Within PBEsol+DMFT at 600 K with a fixed double counting, Zr3Ti2Si3 (No. 193) is found to have a magnetic-ion share of the DMFT DOS at the gap edge where that share is smaller (0 if gapless or if a wide band sets the gap) of 0.00 %.

Within r2SCAN+U and HSE06, Mn3O4 (Pbcm) is found to have a centre of the most intense infrared absorption band of 465 cm⁻¹, an integrated molar absorption coefficient of the strongest IR band of 1526 km/mol, an IR intensity summed over all modes of 5532 km/mol and a max. polar LO freq. of 706 cm⁻¹.

Within r2SCAN+rVV10, Pt2VSe3 (P21/m) is found to have a V spin moment magnitude (with SOC) of 0.91 μ_B.

Within r2SCAN, ZnGa2S4 (P-42m) (remark: signs depend on the cell's orientation) is found to have an ionic Pockels tensor component r41^ion of -0.28 pm/V and an ionic Pockels tensor component r63^ion of -0.22 pm/V.

Within r2SCAN, SrAg2SiS4 (No. 23) is found to have a silver phonon band centre of 72 cm⁻¹, a strontium phonon band centre of 87 cm⁻¹, a silicon phonon band centre of 388 cm⁻¹ and a sulfur phonon band centre of 239 cm⁻¹.

Within r2SCAN, SrMgSn2Se4 (No. 74) (Imma ordering, 46% unlike pairs) is found to have a volumetric mass density of 5.117 g/cm^3, a mean nearest-neighbour (NN) spacing of 2.936 Å, a unit-cell edge length a of 8.483 Å, a b-axis length of 8.490 Å and a c lattice constant of 11.99 Å.

Y3InN2 (No. 194) was studied in r2SCAN+rVV10, where its particle elongation (Gibbs–Wulff construction) equals 1.31, its equilibrium morphology flatness equals 1, its relative area of the most exposed facet family in the Wulff construction equals 41 %, its weighted surface energy of the Wulff shape equals 1.44 J m-2, its formation energy ΔEf for a 5 nm crystallite equals -1.306 eV/atom and its equilibrium crystal shape (ECS) sphericity Ψ equals 0.93.

Y2Au2Sn3 (Cmcm) was studied in r2SCAN, where its Sn 5p orbital occupancy per atom equals 2.8 and its DOS-weighted average of E − EF over occupied Sn 5p states equals -2.91 eV.

the TaAs2 (20-1) (C2/m)/TaN (100) (Fm-3m) interface was studied in r2SCAN+rVV10, where its interfacial work of separation equals 1.99 J m-2, its smallest cross-interface atomic separation equals 2.56 Å and its work function of TaAs2 minus that of TaN equals 1.99 eV.

Within r2SCAN, Ce3Ni2B2N3 (No. 139) is found to have a B 2p orbital occupancy per atom of 2.2, a DOS-weighted average of E − EF over occupied B 2p states of -4.24 eV, a N 2p orbital occupancy per atom of 3.8 and a DOS-weighted average of E − EF over occupied N 2p states of -3.87 eV.

Within r2SCAN+rVV10, the Pm (0001) (P63/mmc)/AlP (110) (F-43m) interface is found to have a smallest cross-interface atomic separation of 2.84 Å and an interface dipole of -1.29 eV.

Within r2SCAN+rVV10, EuAu3(CN)6·3H2O (No. 193) is found to have a volume of 13.0 Å³ per atom. In the lab, it shows a volume of 13.95 Å³/atom (296 K, diffraction).